Calculations on tetragonal Rb2LiAlF6 (P4/mmm) with DFT-r2SCAN yield a density of 3.88 g/cm^3 and an energy of cohesion of 4.61 eV per atom.
Calculations on monoclinic CrVO3(OH) (P2_1) with r2SCAN+U+rVV10 yield a density of 4.61 g/cm^3.
With DFT-r2SCAN, we obtain for hexagonal Mg6Ga2Ge (P-62m) a width of the photon-energy range with indefinite permittivity of 0.00 eV, a CIELAB chroma C*ab of 5, a CIE 1976 lightness (L*) of 84, an a* value of 0.00, a yellowness (b*) of -5 and a lowest principal plasma energy of 4.04 eV.
Calculations on tetragonal GaBP2 (P-4m2) with DFT-PBE yield a me* of 0.26 mₑ.
With r2SCAN+D4, we obtain for triclinic (SBr3)(SO3Cl) (P-1) an enthalpy of formation of -0.57 eV per atom.
Calculations on Sn4HfGe3N8 (Pm) with optB88-vdW yield a volume per atom of 15.4 Å^3/atom.
Calculations on K2FeIO6 (P-3m1) with r2SCAN+U yield a density of 3.60 g/cm^3 and a decomposition energy (negative if stable) of 112 meV atom⁻¹.
With DFT-PBE, we obtain for tetragonal Al2BSb3 (I-4m2) (remark: doubtful: the gap is so narrow that the bands may be crossed or inverted) a computed E_gap of 0.14 eV.
With DFT-r2SCAN, we obtain for cubic ThW2Al20 (Fd-3m) a volume per atom of 16.8 Å^3/atom.
With DFT-r2SCAN, we obtain for trigonal Mn3ClF (P3m1) a density of 4.23 g/cm^3, a decomposition energy (negative if stable) of 280 meV atom⁻¹, an energy of cohesion of 3.45 eV per atom and a total DOS at the Fermi energy of 0.28 per eV per atom.
Calculations on trigonal RbMo3O8 (P-3m1) with DFT-r2SCAN yield a density of 3.84 g/cm^3, a decomposition energy (negative if stable) of 37 meV atom⁻¹ and an energy of cohesion of 5.50 eV per atom.
Calculations on cubic RbF2 (Pa-3) with DFT-r2SCAN yield a density of 3.00 g/cm^3, a decomposition energy (negative if stable) of 72 meV atom⁻¹ and an energy of cohesion of 2.80 eV per atom.
With DFT-PBEsol, we obtain for trigonal Na5TiNb3O12 (P3) a computed E_gap of 2.34 eV.
With DFT-HSE06, we obtain for hexagonal LiAcAsH (P-6m2) a computed smallest direct band-gap energy Eg,dir of 2.02 eV and a density of 7.04 g/cm^3.
Calculations on cubic ordered Na0.25Li1.75Se (P-43m) with DFT-PBEsol yield a static εr of 8.2.
With r2SCAN+rVV10, we obtain for tetragonal uranium oxide telluride (UOTe) (P4/nmm) a density of 10.44 g/cm^3, a decomposition energy (negative if stable) of -52 meV atom⁻¹, an energy of cohesion of 6.20 eV per atom and a total DOS at the Fermi energy of 0.17 per eV per atom. Measurements on it find a density of 10.55 g/cm³ (tetragonal).
With r2SCAN+rVV10, we obtain for monoclinic ScAlSe3 (C2/m) a static εr of 10.8.
Calculations on hexagonal HfZr2CdB4 (P-6m2) with DFT-r2SCAN yield a density of 8.13 g/cm^3, a decomposition energy (negative if stable) of 25 meV atom⁻¹, an energy of cohesion of 6.26 eV per atom and a total DOS at the Fermi energy of 0.37 per eV per atom.
Calculations on cubic double perovskite Ba2ScTaO6 (temperature: 300, carriers: electrons, doping: 19) with r2SCAN's bands with HSE06's correction to the gap (with spin-orbit coupling) yield a computed band gap with SOC of 4.63 eV. Measurements on it find a band gap of 4.66 eV (powder, diffuse reflectance).
Calculations on Al6P2AsSb3 (Pmm2) with PBE0 yield a computed E_gap of 2.20 eV.
Calculations on orthorhombic NaLiUO4 (Pnma) with DFT-r2SCAN yield an ε_inf of 4.02, a min ω_opt(Γ) of 57 1/cm, a maximum zone-center phonon frequency with LO-TO splitting of 811 1/cm, a wavenumber of the lowest infrared-active vibration of 113 1/cm and a static birefringence Δn(0) of 1.26.
With DFT-HSE06, we obtain for CsIn(OH)4 (C2) a computed E_gap of 5.15 eV.
Calculations on cubic strontium dichloride (uniaxially strained by -1.5% along [111]) with HSE06@PBE yield a computed direct gap Eg,dir of 6.841 eV. As measured, unstrained SrCl2 (Fm-3m) has a band gap of 7.5 eV.
Calculations on a 2D slab of trigonal TiSSe (P3m1) (3-layer slab) with PBE+D3(BJ) yield a cleavage energy of 0.56 J/m^2.
Calculations on cubic Zr3ScN4 (Pm-3m) with MS2 (remark: doubtful: it includes the strain energy of another functional's geometry) yield a mixing energy relative to ZrN and ScN in the Fm-3m structure of -22.67 meV atom⁻¹.
Calculations on cubic CrSbS (P2_13) with DFT-r2SCAN yield a maximum local moment m_max of 2.92 Bohr magnetons, a μ_0M_s of 0.58 T and an E(lowest non-FM order) − E(FM) of 36.5 meV per magnetic atom.
Calculations on tetragonal Zr2O3S (P4/nmm) with DFT-PBE yield an enthalpy of formation of -2.91 eV per atom.
Calculations on tetragonal RaBe2N2 (I4/mcm) with DFT-HSE06 yield a volume per atom of 14.1 Å^3/atom.
With r2SCAN+rVV10, we obtain for KAuTe (Cmcm) (remark: without LO-TO splitting) an ω_max(Γ) of 193 1/cm.
Calculations on tetragonal lithium cobalt orthosilicate (Li2CoSiO4) (I-4) with r2SCAN+U yield a density of 3.33 g/cm^3.
With DFT-r2SCAN, we obtain for stibiotantalite (TaSbO4) an enthalpy of formation of -2.42 eV per atom.
Calculations on orthorhombic Li6Cd3As4 (Pmm2) with DFT-r2SCAN yield a density of 4.60 g/cm^3, a decomposition energy (negative if stable) of 19 meV atom⁻¹ and an energy of cohesion of 2.50 eV per atom.